Simulation summary

DFT (r2SCAN) gives Zr₄PS₅ (C2/m) a B_0 of 76 GPa. r2SCAN+U predicts that CoFeSc₂GaO₇ (P6₃mc) has a B_0 of 187 GPa. DFT (r2SCAN) predicts that ZrNbFe (Amm2) has a B_0 of 131 GPa. DFT (r2SCAN) predicts that Sc₃Zr (Imm2) has a B_0 of 65 GPa. MACE-MPA-0 (machine-learned potential) predicts that Li₂AgAuP₄ (P1) (superlattice period 1 + 1) has a B_0 of 50 GPa. DFT (r2SCAN) gives Nb₂Mn₄Si₅ (Ibam) a B_0 of 155 GPa. DFT (r2SCAN) gives MoP₂ (C2/m) a B_0 of 186 GPa. Experimentally, MoP2 (Cmc21) has a bulk modulus of 238 GPa (equation-of-state fit to compression data). DFT (r2SCAN) predicts that Pd5InP (P4/mmm) has a B_0 of 171 GPa. DFT (r2SCAN) predicts that FePt₅P (P4/mmm) has a B_0 of 241 GPa. DFT (r2SCAN) gives Na₄Zn₃V₃O₁₂Cl (R3c) a B_0 of 40 GPa. DFT (r2SCAN) gives Ti₄NbIr₅ (P4/mmm) a B_0 of 250 GPa. DFT (PBEsol) predicts that Ti₂Pt₂TlSb (I4̄2d) has a B_0 of 146 GPa. DFT (r2SCAN) predicts that Ti₄IrN₂ (Cmcm) has a B_0 of 232 GPa. DFT (r2SCAN) gives Sc2Ir5SnSi2 (P4/mbm) a B_0 of 216 GPa. DFT (r2SCAN) predicts that CaCuAgSi2 (I-4m2) has a B_0 of 92 GPa. DFT (r2SCAN) predicts that MnCo₅Ge₃ (P6₃/mcm) has a B_0 of 174 GPa. DFT (r2SCAN) gives Ba2Sr2PdAu2 (C2/m) a B_0 of 27 GPa. r2SCAN+rVV10 gives CsEuS₂ (P6₃/mmc) a B_0 of 40 GPa. DFT (r2SCAN) predicts that Pt₆CuGa (Fm3̄m) has a B_0 of 242 GPa. DFT (r2SCAN) predicts that IrP₃O₉ (P1̄) has a B_0 of 26 GPa. DFT (PBEsol) predicts that AlSiO₃ (P3̄1m) has a B_0 of 147 GPa. MACE-MPA-0 (machine-learned potential) predicts that V2RhPt (Cmmm) has a B_0 of 229 GPa. DFT (PBEsol) gives FeNiAs (P6̄2m) (remark: not the ground state) a B_0 of 189 GPa. DFT (r2SCAN) gives Tb₃Al₂ (P4₂/mnm) a B_0 of 61 GPa.